Computed values

ordered Ba₀.₇₅Ca₀.₂₅ (space group P6̄m2) by DFT-r2SCAN -> calculated bandgap 0.00 eV
CaP₂S₆ (space group C2/c) by DFT-r2SCAN -> high-frequency dielectric constant ε_∞ 5.03, ionic contribution to the dielectric constant 4.47, refractive index 2.24, birefringence 0.172, electronic zero-frequency reflectivity R(0) 0.147, α_el 29.4 Å³ per formula unit
SrYNiTe₃ (space group C2/m) by r2SCAN+rVV10 -> average Bader charge of Sr 1.48 e, average Bader charge of Y 1.82 e, average Bader charge of Ni 0.11 e, average Bader charge of Te -1.14 e
SrAu₂AgAl₂ (space group P3̄m1) by DFT (LDA) -> electronic DOS in a window of about ±0.2 eV centered on the Fermi energy 0.343 states/eV per atom
Ru₄ZnSi₃ (space group P4/mmm) by DFT-r2SCAN -> theoretical density 9.20 g/cm^3, decomposition energy (negative if stable) 7 meV/atom, atomization energy per atom 5.63 eV/atom, D(E_F) 0.44 per eV per atom
Be₂AlO₂N (space group P3m1) by DFT-HSE06 -> calculated bandgap 6.79 eV
LaZnPS (space group R3̄m) by DFT-PBEsol -> atomic volume 22.3 Å³/atom
Tl₃PbZrSe₄I (space group P4₁) by r2SCAN+rVV10 -> theoretical density 7.32 g/cm^3, decomposition energy (negative if stable) 52 meV/atom, atomization energy per atom 3.71 eV/atom
Sr₃P₄ (space group Fdd2) by r2SCAN+rVV10 -> rms vibrational amplitude of Sr in the a direction at 298 K 0.097 Å, rms displacement of Sr along the b axis at 298 K 0.101 Å, root-mean-square displacement of strontium along the c axis at 298 K 0.096 Å, rms vibrational amplitude of P in the a direction at 298 K 0.096 Å, rms displacement of P along the b axis at 298 K 0.096 Å, root-mean-square displacement of phosphorus along the c axis at 298 K 0.093 Å
LiCaH (space group P4/nmm) by the RPA on a reaction (on r2SCAN's orbitals, with some energies from r2SCAN) (remark: from its rivals) -> mean ΔE_RPA for complete H₂ loss 1.79 eV per molecule
Ti₃VIn₂ (space group P4/mmm), at 10 GPa by HISS+SOC (remark: without LO-TO splitting) -> highest optical phonon frequency at Γ 323 cm^-1
TlV3S5 (space group C2/m) by DFT-r2SCAN -> plasma energy 0.63 eV, RMS Fermi velocity 1.34 ×10⁵ m/s, ρ_0 × λ 178 ×10⁻¹⁶ Ω m², lowest Drude plasma frequency 0.36 eV, largest principal value of ω_p 0.86 eV, resistivity–mean free path product along the best axis 105 ×10⁻¹⁶ Ω m²
Cd2AuZn3 (space group R-3m), +1% biaxial strain in the (0001) plane by DFT-r2SCAN -> calculated bandgap 0.00 eV
TlNiCrCl₆ (space group P312) by r2SCAN+U+rVV10 -> antiferromagnetic transition temperature 20 K, T_MFA 41 K, asymptotic Curie temperature -39 K, magnon bandwidth W 11 meV, maximum magnon velocity 1.7 km s⁻¹, minimum spin-wave velocity 0.69 km s⁻¹
CaF2-type nickel disilicide, -1.5% biaxial strain in the (001) plane by WC -> atomic volume 13.1 Å³/atom; vs lab value: unstrained NiSi2 (Fm-3m): volume = 13.17 Å³/atom (diffraction)
Be₂As₂O₇ (space group C2/c) by DFT-r2SCAN -> E_above_hull 41 meV/atom, atomization energy per atom 4.88 eV/atom, theoretical density 3.87 g/cm^3
WRh₆Zn₅ (space group Cmmm) by DFT-r2SCAN -> average Bader charge of W 1.14 e, average Bader charge of Rh -0.56 e, average Bader charge of Zn 0.44 e
RbAcTe₄ (space group P4/nbm) by r2SCAN+rVV10 -> atomic volume 38.9 Å³/atom
Sr₂Ag₂PBi (space group P3m1) by DFT-PBEsol -> optical reflectance for 589 nm light 54.50 %, 589 nm refractive index 4.936, extinction coefficient k at 589 nm 2.857, 193 nm refractive index 1.299, extinction coefficient k at 193 nm 1.880
Fr₂IrF₆ (space group I4/mmm) by DFT-r2SCAN -> μ_0M_s 0.059 T
KAlO2 (space group Pna21), (100) surface by r2SCAN+rVV10 -> surface energy σ 1.36 J/m2
BaGaH4I (space group C2/m) by DFT-r2SCAN -> average Bader charge of Ba 1.53 e, average Bader charge of Ga 1.16 e, average Bader charge of H -0.49 e, average Bader charge of I -0.74 e
LaPS (space group Pnma), at 300 K by DFT-r2SCAN -> 50% quantile of the κ_L-weighted phonon frequency distribution 74 cm^-1, 90% quantile of the κ_L-weighted phonon frequency distribution 183 cm^-1
CrSn(BO₃)₂ (space group P1̄) by r2SCAN+U shifted to the HSE06 gap -> direct-transition absorption onset at α = 1 × 10⁴ cm⁻¹ 3.15 eV, calculated energy difference ΔE (absorption onset minus band gap) 0.32 eV, direct-transition absorption onset at α = 10 × 10⁴ cm⁻¹ 6.44 eV, direct absorption coefficient at 589 nm 0.00 per μm, maximum theoretical PV efficiency for a 0.5-micrometer-thick absorber (direct absorption only) 3.3 %